Simulation summary

* tetragonal GaIr4Ca2P3 (No. 115): r2SCAN meta-GGA colour CIELAB (L*) 77, colour CIELAB (a*) -1, colour CIELAB (b*) 6, colour CIELAB (C*) 6
* Cs4KHg3F12 (Im-3m): r2SCAN meta-GGA net spin moment (with spin-orbit coupling) 0.96 μB per formula unit
* 2H-WS2, [11-20], [0001] shear strain component = +2.25%: MACE-MPA-0+D3(BJ) (machine-learned potential) (remark: without LO-TO splitting) highest zone-center phonon frequency 441 cm-1; vs experiment: unstrained WS2 (P63/mmc): highest zone-centre phonon 438.3 cm⁻¹ (powder, 300 K, infrared reflectance)
* w-AlN, Ca(Al)-Ca(Al) pair: r2SCAN meta-GGA transition level above valence band (+2/+1) -0.35 eV, transition level above valence band (+1/0) 0.09 eV, transition level above valence band (0/-1) 0.60 eV, transition level above valence band (-1/-2) 1.37 eV
* Cd (0001) contact to single-layer WSSe (S side down): r2SCAN+rVV10 unrelaxed work of separation 0.435 J/m², spacing 3.212 Å, work function of the contact 3.862 eV, change of vacuum level on adding the sheet -0.255 eV
* rhombohedral Cu8Mg3Ca (No. 160): r2SCAN meta-GGA interband ε2 (3 eV) 7.7, interband ε2 (5 eV) 4.2
* V9O17 (P-1): r2SCAN+U shear modulus 105 GPa, Young's modulus 271 GPa, Poisson ratio 0.29, density 4.65 g/cm³, hydrostatic bulk modulus 213 GPa, universal anisotropy index 0.42
* tetragonal Cu2Ag2O3 (No. 141): r2SCAN meta-GGA vibrational free energy (50 K) 51 meV/atom, vibrational free energy (100 K) 48 meV/atom, vibrational free energy (200 K) 32 meV/atom, vibrational free energy (298 K) 8 meV/atom, vibrational free energy (600 K) -105 meV/atom, vibrational free energy (1000 K) -312 meV/atom
* Sr2MgAu4In3 (P-4m2): r2SCAN meta-GGA width of hyperbolic range 0.00 eV, mean interband ε2 from 800 to 2500 nm 34
* tetragonal Pa2SbN2 (No. 139): r2SCAN meta-GGA magnetisation 0.12 T, spin polarisation at Fermi level 91 %
* monoclinic TiH2Te2 (No. 12): r2SCAN+rVV10 field gradient Vzz (Ti) -3.01 ×10²¹ V/m², field gradient's asymmetry (Ti) 0.00, quadrupole coupling size (Ti) 18.0 MHz, highest NQR line (Ti) 3.86 MHz, field gradient Vzz (H) 3.22 ×10²¹ V/m², field gradient's asymmetry (H) 0.00
* orthorhombic Nb2Cd2O7 (No. 46): r2SCAN meta-GGA energy above hull 11 meV/atom, cohesive energy 5.52 eV/atom, density 6.16 g/cm³; vs experiment: Nb2Cd2O7 (cubic, Fd-3m): density 6.28 g/cm³ (298 K)